Computed values

At the r²SCAN, at 300 K with vibrations level, CsB4O6 (R-3) shows a volume at 300 K with vibrations by r2SCAN of 13.30 Å³ per atom.
According to r²SCAN, at 300 K with vibrations, Cu4PdO5 (P42/m) has a volume at 300 K with vibrations by r2SCAN of 11.19 Å³ per atom.
At the r²SCAN, at 300 K with vibrations level, LiBa2OsO6 (Fm-3m) shows a volume at 300 K with vibrations by r2SCAN of 13.58 Å³ per atom. When LiBa2OsO6 (Fm-3m) is measured, the volume is 13.31 Å³/atom (diffraction).